Computed values

## TlScO₂ [Pmmn, #59]
r2SCAN, of the electrons alone, at long wavelengths results
index of refraction (n): 2.530
double refraction: 0.288

## Nd₂NiGe₃ [Pmm2, #25]
r2SCAN results
atomic volume: 21.2 A^3/atom

## LiGe2O3(OH)3 [Cm]
r2SCAN+rVV10 results
magnetic moment per atom: 0.00 Bohr magnetons per atom

## CrTiF6 [P-1]
r2SCAN+U results
magnetic moment per atom: 0.00 Bohr magnetons per atom

## Hf₃Pt₂Si₃ [Cmcm, #63]
PBEsol results
DOS near EF (about ±0.4 eV): 0.404 states/eV per atom

## K2AuSb [R3m]
r2SCAN+rVV10 results
atomic volume: 29.6 A^3/atom

## Sr₂TiGeO₆ [Fm3̄m, #225], temperature: 600, bands: hse06, doping: 21
Boltzmann transport at a constant relaxation time (r2SCAN's bands fitted to HSE06's, with spin-orbit coupling) results
Seebeck coefficient at 600 K and an electron concentration of 10²¹ cm⁻³ in the constant relaxation time approximation: -224 μV/K
conductivity effective mass m*c at 600 K for an electron concentration of 10²¹ cm⁻³: 2.52 mₑ
Nv*K* at 600 K for an electron density of 10²¹ cm⁻³: 3.6
power factor S²σ at optimal electron doping at 600 K for a relaxation time of 10 fs: 56.3 μW/(cm K²)
n-type PF_max (best axis, 600 K, τ = 10 fs): 56.3 μW/(cm K²)
n-type PF_best/PF_worst at 600 K and the optimal doping for the best axis: 1.0

## Ca₂Ge [P6₃/mmc, #194]
r2SCAN+rVV10 results
width of the energy window where the principal components of Re ε differ in sign: 0.00 eV
CIELAB chroma C*ab: 4
CIE 1976 lightness (L*): 77
a*: -2
color coordinate b*: -3
solar absorption efficiency of a flat surface: 55 %

## Na₂CdSnS₄ (001) surface [I4̄2m, #121], film 6.6 angstroms in thickness
PBE results
calculated min. direct gap: 0.680 eV

## Pt₅Al₂B [Cmmm, #65]
PBE results
ΔEf: -0.57 eV/atom

## orthorhombic CuSe₂
PBEsol results
theoretical density: 6.501 g/cm³
nearest-neighbor distance averaged over all atoms: 2.415 angstrom
lattice parameter a: 4.985 angstrom
lattice constant b: 6.100 angstrom
unit-cell edge length c: 3.721 angstrom
Cu-site bond length averaged over the 6 nearest neighbours: 2.523 angstrom
experiment: a = 5.023, b = 6.196, c = 3.747 Å (diffraction, on the paper's own axes)

## CoCu₂Al [R3m, #160]
PBEsol results
magnetic moment per atom: 0.24 Bohr magnetons per atom

## CoMn₂O₅(OH) [Pmn2₁, #31]
r2SCAN+U results
largest atom-resolved magnetic moment: 2.52 Bohr magnetons
magnetisation μ0M: 0.00 T
energy of the lowest non-ferromagnetic order relative to the ferromagnetic state: -2 meV per magnetic atom

## MgZnSe₂ [R3m, #160]
LDA results
calculated min. direct gap: 1.567 eV

## TlAlSe₂ [I4/mcm, #140]
HSE06+D3 results
calculated minimum direct energy gap: 0.87 eV
theoretical density: 6.55 g/cm³

## Pt/Co/Ir(111) at −2% strain, 200 °C
RPBE harmonic vibrations results
ν(C–O) of atop CO: 2055 1/cm

## NV⁻ center in diamond with 0.685% ¹³C under (−1.5, +1.5, 0)% strain
VASP (PBE) and PyCCE results
isotropic part of the ¹³C hyperfine tensor at C1: 104 MHz
number of nuclear memory qubits per defect: 0.204
Ramsey coherence time T2*: 3.41 µs
spin coherence time T2: 1.43 ms

## ZrI₂Br [Amm2, #38]
HSE06 results
calculated minimum direct energy gap: 1.14 eV
theoretical density: 3.94 g/cm³
formation energy with respect to competing phases: 7 meV atom⁻¹

## YAuSn [P63mc]
PBE results
ΔEf: -0.84 eV/atom

## CaSnO₃ [R3̄, #148]
r2SCAN+rVV10 results
atomic volume: 13.2 A^3/atom
experiment: volume 13.29 Å³/atom (diffraction)

## Rb3Co2O5 [C2/m]
r2SCAN+U results
remark: the magnetic order is undecided
largest atom-resolved magnetic moment: 2.87 Bohr magnetons
magnetisation μ0M: 0.00 T
energy of the lowest non-ferromagnetic order relative to the ferromagnetic state: -282 meV per magnetic atom

## K₂Pb₂O₃ [I2₁3, #199]
r2SCAN+rVV10 results
remark: without LO-TO splitting
top zone-centre optical mode: 571 1/cm

## SrFeO₂F [P4/mmm, #123]
r2SCAN results
theoretical density: 5.26 g/cm³
crystal binding energy relative to isolated atoms: 5.23 eV/atom

## SrGaGeH [P3m1, #156], (0001) plane strained biaxially by +1%
LDA results
remark: doubtful: the gap is so narrow that the bands may be crossed or inverted
calculated min. direct gap: 0.118 eV